First-principles data

YCo2 (P6/mmm) was studied in r2SCAN, where its hull distance equals 23 meV/atom, its E_coh equals 4.64 eV per atom, its DOS at the Fermi level equals 0.26 per eV per atom, its unrenormalized Sommerfeld coefficient γ_0 equals 1.86 mJ/(mol K²) and its density ρ equals 6.51 g cm⁻³. Experimentally, YCo2 (Fd-3m) has a Sommerfeld coefficient of 36.3 mJ/(mol K²). Ba2RhO3F (P4/nmm) was studied in r2SCAN, where its 50 K vibrational entropy equals 18.2 J/(mol K), its 100 K vibrational entropy equals 62.3 J/(mol K), its 200 K vibrational entropy equals 140.7 J/(mol K), its 298 K vibrational entropy equals 198.1 J/(mol K), its 600 K vibrational entropy equals 310.8 J/(mol K) and its 1000 K vibrational entropy equals 398.3 J/(mol K). Ta4AlC2S (P-6m2) was studied in r2SCAN, where its hull distance equals 124 meV/atom, its E_coh equals 7.37 eV per atom, its DOS at the Fermi level equals 0.25 per eV per atom, its unrenormalized Sommerfeld coefficient γ_0 equals 4.72 mJ/(mol K²), its density ρ equals 12 g cm⁻³ and its formation energy with SOC equals -0.669 eV per atom. Ag2CuPO4 (P1) was studied in self-consistent phonons (a learned potential corrected by r2SCAN, on DFT's structure as the potential relaxed it when warm), where its vibrational entropy at 300 K from SCPH with an r2SCAN-corrected machine-learning potential equals 215.2 J/(mol K), its SCPH phonon free energy at 300 K using a machine-learned potential corrected to r2SCAN equals 21.5 meV/atom, its SCPH atomic volume at 300 K using an r2SCAN-corrected potential equals 12.97 Å³ per atom and its anharmonicity measure σ at 300 K from SCPH with an r2SCAN-corrected potential equals 0.254. Within r2SCAN+rVV10, dicesium trisulfide (Cs2S3) (Cmc2_1) is found to have a 50 K vibrational entropy of 48.0 J/(mol K), a 100 K vibrational entropy of 101.5 J/(mol K), a 200 K vibrational entropy of 171.0 J/(mol K), a 298 K vibrational entropy of 216.5 J/(mol K), a 600 K vibrational entropy of 300.5 J/(mol K) and a 1000 K vibrational entropy of 363.5 J/(mol K). Within r2SCAN, LaTaB4 (P6/mmm) is found to have a hull distance of 52 meV/atom, an E_coh of 6.74 eV per atom, a DOS at the Fermi level of 0.15 per eV per atom, an unrenormalized Sommerfeld coefficient γ_0 of 2.04 mJ/(mol K²), a density ρ of 9.02 g cm⁻³ and a formation energy with SOC of -0.630 eV per atom. Hf0.64Sr0.22Sc0.14OxNy glass (N/(N+O) = 0.18) was studied in r2SCAN+rVV10 (remark: a learned potential made the glass), where its phonon entropy S_ph (T = 300 K) equals 2.65 k_B per atom and its zero-point energy equals 63.4 meV/atom. Hf6ZnAl (P4/mmm) was studied in r2SCAN, where its hull distance equals 45 meV/atom, its E_coh equals 5.57 eV per atom, its DOS at the Fermi level equals 0.86 per eV per atom, its unrenormalized Sommerfeld coefficient γ_0 equals 16.24 mJ/(mol K²), its density ρ equals 12.12 g cm⁻³ and its formation energy with SOC equals -0.156 eV per atom. Ag2ZnVTe4 (I-4) was studied in PBEsol+DMFT, where its electronic specific heat coefficient C_el/T equals 37.840 mJ/(mol K²). Hf2SbTe2 (R-3m) was studied in r2SCAN+rVV10, where its hull distance equals 68 meV/atom, its E_coh equals 5.02 eV per atom, its DOS at the Fermi level equals 0.34 per eV per atom, its unrenormalized Sommerfeld coefficient γ_0 equals 3.95 mJ/(mol K²), its density ρ equals 8.67 g cm⁻³ and its formation energy with SOC equals -0.778 eV per atom. Cs4PaO2(CO3)3 (C2/c) was studied in r2SCAN, where its 50 K vibrational entropy equals 104 J/(mol K), its 100 K vibrational entropy equals 238 J/(mol K), its 200 K vibrational entropy equals 424 J/(mol K), its 298 K vibrational entropy equals 553 J/(mol K), its 600 K vibrational entropy equals 817 J/(mol K) and its 1000 K vibrational entropy equals 1037 J/(mol K). TiRu2Ge (Fm-3m) was studied in PET-OMAD-S (machine-learned potential), where its lowest q = 0 optical phonon frequency ν_opt (minus sign if imaginary) equals 205.2 cm-1, its isotropically averaged linear thermal expansion coefficient (TEC) at 300 K equals 7.567 ×10⁻⁶ K⁻¹, its average Grüneisen parameter at 300 K equals 1.840, its isobaric heat capacity at 300 K equals 92.44 J/(mol K) and its entropy at 298.15 K equals 106.72 J/(mol K). Within r2SCAN, Ni2AgZn9 (P4/mmm) is found to have a hull distance of 57 meV/atom, an E_coh of 2.23 eV per atom, a DOS at the Fermi level of 0.29 per eV per atom, an unrenormalized Sommerfeld coefficient γ_0 of 8.2 mJ/(mol K²) and a density ρ of 8.46 g cm⁻³. Sr2Mg6Al (C2/m) was studied in r2SCAN, where its hull distance equals 65 meV/atom, its E_coh equals 1.99 eV per atom, its DOS at the Fermi level equals 0.44 per eV per atom, its unrenormalized Sommerfeld coefficient γ_0 equals 9.36 mJ/(mol K²) and its density ρ equals 2.31 g cm⁻³. Within r2SCAN, ordered Hf0.5Ti0.5Al (P4/mmm) is found to have a hull distance of 69 meV/atom, an E_coh of 4.96 eV per atom, a DOS at the Fermi level of 0.75 per eV per atom, an unrenormalized Sommerfeld coefficient γ_0 of 3.52 mJ/(mol K²), a density ρ of 6.70 g cm⁻³ and a formation energy with SOC of -0.399 eV per atom. WPt (Pmma) was studied in r2SCAN, where its lowest q = 0 optical phonon frequency ν_opt (minus sign if imaginary) equals 88.68 cm-1, its isotropically averaged linear thermal expansion coefficient (TEC) at 300 K equals 6.248 ×10⁻⁶ K⁻¹, its average Grüneisen parameter at 300 K equals 2.287, its isobaric heat capacity at 300 K equals 49.28 J/(mol K) and its entropy at 298.15 K equals 71.68 J/(mol K). Within r2SCAN, NaBa4CuO4(CO3)2 (I-42m) is found to have a 50 K vibrational entropy of 47 J/(mol K), a 100 K vibrational entropy of 146 J/(mol K), a 200 K vibrational entropy of 313 J/(mol K), a 298 K vibrational entropy of 436 J/(mol K), a 600 K vibrational entropy of 695 J/(mol K) and a 1000 K vibrational entropy of 905 J/(mol K). Within r2SCAN, LaMgZnIn2 (I-4m2) is found to have a hull distance of 47 meV/atom, an E_coh of 2.82 eV per atom, a DOS at the Fermi level of 0.28 per eV per atom, an unrenormalized Sommerfeld coefficient γ_0 of 3.25 mJ/(mol K²) and a density ρ of 6.15 g cm⁻³. Within r2SCAN, Sr2YScS4 (P2/m) is found to have a hull distance of 67 meV/atom, an E_coh of 5.21 eV per atom, a DOS at the Fermi level of 0.40 per eV per atom, an unrenormalized Sommerfeld coefficient γ_0 of 7.52 mJ/(mol K²) and a density ρ of 3.97 g cm⁻³. YSc2P3 (P-3m1) was studied in r2SCAN, where its hull distance equals 19 meV/atom, its E_coh equals 5.46 eV per atom, its DOS at the Fermi level equals 0.10 per eV per atom, its unrenormalized Sommerfeld coefficient γ_0 equals 1.38 mJ/(mol K²) and its density ρ equals 3.73 g cm⁻³. rock-salt CrN (Fm-3m) was studied in r2SCAN, where its constant-volume heat capacity at 50 K equals 1.4 J/(mol K), its constant-volume heat capacity at 100 K equals 9.6 J/(mol K), its constant-volume heat capacity at 200 K equals 26.6 J/(mol K), its constant-volume heat capacity at 298 K equals 36.2 J/(mol K), its constant-volume heat capacity at 600 K equals 45.8 J/(mol K) and its constant-volume heat capacity at 1000 K equals 48.4 J/(mol K). In experiments on it, the heat capacity is 11 cal/(mol K) (298 K). Ni4AuGa3 (P4/mmm) was studied in PBEsol+DMFT, where its electronic specific heat coefficient C_el/T equals 12.448 mJ/(mol K²). Within PBEsol, MgTiRhTl (F-43m) is found to have a lowest q = 0 optical phonon frequency ν_opt (minus sign if imaginary) of 144.1 cm-1, an isotropically averaged linear thermal expansion coefficient (TEC) at 300 K of 15.08 ×10⁻⁶ K⁻¹, an average Grüneisen parameter at 300 K of 2.498, an isobaric heat capacity at 300 K of 96.28 J/(mol K), an entropy at 298.15 K of 141.88 J/(mol K) and a birefringence n_∥ − n_⊥ relative to the optic axis of 0.000. The (100) surface plane of HfCoPt2 (I4/mmm) (3.9 Å thin film) was studied in PBEsol+DMFT, where its electronic specific heat coefficient C_el/T equals 28.364 mJ/(mol K²).